DFT results

Formula, Space group, System, Method, Result, observed
La4Se3SCl4, Pm, "+2.4% biaxial strain in the (001) plane, other dimensions held", LDA, calculated min. direct gap 1.307 eV, -
GaAl3N4, P-43m, -, HSE06@PBE, calculated min. direct gap 4.683 eV, "Al0.75Ga0.25N (alloy, wurtzite, P63mc): band gap 5.25 eV (film, 300 K, deep-UV photoluminescence)"
LiMgBN2, I-4m2, -, HSE06, calculated min. direct gap 4.692 eV, -
body-centered tetragonal ZnO, -, +0.8% uniaxial strain along [001], GW (G0W0 from PBEsol), calculated min. direct gap 2.206 eV, unstrained ZnO (P63mc): band gap 3.37 eV (300 K)
CdAs2, I4_122, -1.6% uniaxial strain along [110], HSE06, calculated min. direct gap 1.460 eV, -
CdZn7S5Se3, P3m1, -, HSE06, calculated min. direct gap 1.884 eV, -
GeS2, I-42d, "+2.4% uniaxial strain along [110], other dimensions held", GLLB-SC, calculated min. direct gap 4.396 eV, -
BaSr2ZrSn2O9, P3m1, -, evGW0@r2SCAN, calculated min. direct gap 5.597 eV, -
Zn3Se2Te, I-4m2, +2% uniaxial strain along [100], HSE06, "calculated min. direct gap 1.958 eV; median photon energy of the optical transitions 6.122 eV; elastic strain energy 2.121 meV atom⁻¹; uniaxial stress (+ tensile, − compressive) 1.440 GPa", -
(001) FeSeS surface, P2_13, 13.8 Å film, HSE06, calculated min. direct gap 2.569 eV, -
CsRbAgAs, P2_1/m, -, HSE06, calculated min. direct gap 1.666 eV; directionally averaged hole effective mass (harmonic mean) 1.755 mₑ, -
CI2OS, P2_1/c, -, DD-r2SCANH+SOC, calculated min. direct gap 2.958 eV, -
Nb12WO33, C2, +0.5% biaxial strain in the (100) plane, AK13, calculated min. direct gap 2.669 eV, -
β-Ga2Se3, Cc, -2% uniaxial strain along [001], HSE06, calculated min. direct gap 2.123 eV, "unstrained Ga2Se3 (β, Cc): band gap 1.98 eV (300 K, electrical)"
TiO2(B), C2/m, -, HSE06, calculated min. direct gap 4.549 eV, "TiO2 (anatase, I41/amd): smallest direct gap 3.5 eV"
H8N2ClF, F-43m, -, DD-PBE0, calculated min. direct gap 9.136 eV, -